Simulation summary

r2SCAN+U run on barium cobalt fluoride (BaCoF5) (P212121), (100) surface, outermost layer F, subsurface F (out of CoF), Ba, Co (out of CoF) and F, from the bulk band edges finished: surface ionization energy = 8.21 eV
r2SCAN run on La2GeSi (C2/m) finished: bulk over shear modulus = 1.63, longitudinal sound speed = 4.47 km/s, transverse sound speed = 2.60 km/s, mean sound speed = 2.88 km/s, Debye temperature = 288 K, minimum lattice thermal conductivity = 0.61 W/(m K)
r2SCAN run on ZrTi2NiPd3As4 (Pm) finished: elastic constant (C11) = 183 GPa, elastic constant (C12) = 104 GPa, elastic constant (C13) = 95.4 GPa, elastic constant (C22) = 194 GPa, elastic constant (C23) = 112 GPa, elastic constant (C33) = 254 GPa
r2SCAN run on Mn4Fe2PtNi3 (P4mm) (remark: doubtful: it relaxed to a cell whose proportions differ from the given one's by over 8%) finished: density of states within about 0.2 eV of the Fermi level = 0.621 states/eV per atom, spin polarisation near the Fermi level = -56.09 %, shear modulus (Hill average) = 73.94 GPa, Young's modulus (Hill average) = 190.5 GPa, elastic constant C11 = 255.8 GPa, elastic constant C12 = 79.42 GPa
r2SCAN run on Sr3RhCmO6 (R-3c) finished: field gradient Vzz (Sr) = 4.41 ×10²¹ V/m², field gradient's asymmetry (Sr) = 0.97, quadrupole coupling size (Sr) = 32.5 MHz, highest NQR line (Sr) = 4.98 MHz, field gradient Vzz (Rh) = 2.82 ×10²¹ V/m², field gradient's asymmetry (Rh) = 0.00
r2SCAN run on rubidium platinum oxide (RbPt2O3) (R-3m) finished: energy above hull = 30 meV/atom, cohesive energy = 4.28 eV/atom, density = 8.30 g/cm³, formation energy with spin-orbit coupling = -0.848 eV/atom
PET-OMat-S (machine-learned potential) run on BaRh3Zn2 (P6/mmm), -3.6% biaxial strain in the (0001) plane finished: energy relative to the unstrained cell = 29.70 meV/atom, mean in-plane stress, positive in tension = -7.628 GPa
PBEsol run on Ra2AsI (R-3m) (remark: doubtful) finished: hole mass (harmonic mean over directions) = 1.120 m_e
r2SCAN+U run on calcium lanthanum chromium oxide (CaLa2CrO6) (P-1) finished: largest spin moment within a sphere = 1.67 μB
r2SCAN run on RbSb(SO4)F2 (Pna21) finished: powder d = 0.44 pm/V, largest d with pump and harmonic polarised alike = 0.77 pm/V, Miller ratio = 0.097 pm/V
r2SCAN run on magnesium aluminum zirconium nitride (MgAl2Zr7N11) (Cm) finished: formation energy = -1.72 eV per atom
HSE06 run on lanthanum tungsten oxide (La3WO7) (Pnma) finished: volume = 14.9 Å³ per atom
PET-OMAD-S (machine-learned potential) run on WTaGeSi3 (Cm) finished: lowest optical phonon at the zone centre (negative if imaginary) = 137.4 cm⁻¹
r2SCAN run on La-Pd-Cu-Al compound La2PdCu3Al4 (P-4m2) finished: field gradient Vzz (La) = 4.92 ×10²¹ V/m², field gradient's asymmetry (La) = 0.01, quadrupole coupling size (La) = 24.5 MHz, highest NQR line (La) = 5.25 MHz, field gradient Vzz (Pd) = 1.13 ×10²¹ V/m², field gradient's asymmetry (Pd) = 0.00
HSE06 run on scheelite-type BaWO4 (I41/a), -3.6% uniaxial strain along [001] finished: theoretical smallest direct gap = 6.333 eV, energy relative to the unstrained cell = 4.461 meV/atom, uniaxial stress, positive in tension = -2.209 GPa
r2SCAN+rVV10 run on scandium indium sulfide (ScInS3) (Cmc21) finished: percent change of axes for 1 percent of volume (a) = 0.15, percent change of axes for 1 percent of volume (b) = 0.70, percent change of axes for 1 percent of volume (c) = 0.16
r2SCAN+rVV10 run on artroeite (PbAl(OH)2F3) finished: rms displacement along one axis at 0 K (Pb) = 0.036 Å, rms displacement along one axis at 0 K (Al) = 0.046 Å, rms displacement along one axis at 0 K (O) = 0.057 Å, rms displacement along one axis at 0 K (H) = 0.127 Å, rms displacement along one axis at 0 K (F) = 0.065 Å
r2SCAN+rVV10 run on indium sulfide (In2S3) (Cmc21) finished: energy above hull = 20 meV/atom, cohesive energy = 3.66 eV/atom, density = 4.54 g/cm³; vs lab value: In2S3 (I41/amd): cohesive energy = 3.45 eV per atom (heats of formation); In2S3 (β, I41/amd): density = 4.61 g/cm³
r2SCAN run on Ni6AlAs (P4/mmm) finished: mean Bader charge (Ni) = -0.32 e, mean Bader charge (Al) = 2.04 e, mean Bader charge (As) = -0.14 e
PET-MAD-S 1.6 (machine-learned potential) run on Hg2SnSiAs4 (I-42m) finished: volume = 26.3 Å³ per atom
r2SCAN+rVV10 with dielectric-dependent hybrid r2SCAN band edges run on tetragonal MgSiAs2(001)/cubic BeTe(100) heterojunction, fit 2 (remark: not checked against measurements) finished: valence offset (film less substrate) = -0.38 eV, conduction offset (film less substrate) = -1.12 eV
rVV10 run on YHI2 (P63/mmc) finished: formation energy = -1.48 eV per atom
r2SCAN run on strontium scandium oxide (Sr3Sc4O9) (R3) finished: bulk over shear modulus = 2.12, longitudinal sound speed = 6.98 km/s, transverse sound speed = 3.76 km/s, mean sound speed = 4.19 km/s, Debye temperature = 522 K, minimum lattice thermal conductivity = 1.4 W/(m K)
r2SCAN run on lanthanum yttrium scandium oxide (LaY3Sc4O12) (Pm) finished: distance to the next valence band = 0.00 eV
vdW-DF2 run on Ba2CoGe2O7 (P-421m) finished: largest spin moment on one atom = 2.530 μB; vs lab value: ordered moment = 2.81 μB (melilite type, orthorhombic Cmm2 description, single crystal, for Co, 0 K, unpolarized single-crystal neutron diffraction)
r2SCAN run on double perovskite Cs2KBiF6 finished: field gradient Vzz (Cs) = 0.00 ×10²¹ V/m², field gradient Vzz (K) = 0.00 ×10²¹ V/m², field gradient Vzz (Bi) = 0.00 ×10²¹ V/m², field gradient Vzz (F) = 3.35 ×10²¹ V/m², field gradient's asymmetry (F) = 0.00
r2SCAN run on MgZrAu4 (Cmmm) finished: states at Fermi level with spin-orbit coupling = 0.33 per eV per atom
r2SCAN run on SnSb3(PO4)4 (Pm) (remark: has imaginary modes; without LO-TO splitting) finished: highest zone-center phonon = 1134 cm⁻¹
r2SCAN run on europium silver tin sulfide (EuAg2SnS4) (I222) finished: nearest neighbours (Sn–S) = 2.40 Å, nearest neighbours (Ag–S) = 2.49 Å, nearest neighbours (Eu–S) = 3.15 Å
r2SCAN+D3(BJ) run on PtBr2ClI (C2/m) finished: bulk modulus = 26 GPa
r2SCAN+rVV10 run on zinc indium chromium sulfide (Zn2InCrS5) (I4122) finished: formation energy = -0.86 eV per atom
r2SCAN+rVV10 run on tin antimonide (SnSb) (Cmcm) finished: unscreened plasma energy of free electrons = 6.98 eV, least unscreened plasma energy over polarisations = 2.56 eV, lowest plasmon = 14.53 eV, plasmonic quality −ε1/ε2 at 633 nm = 0.41, sunlight absorbed by an opaque piece = 30 %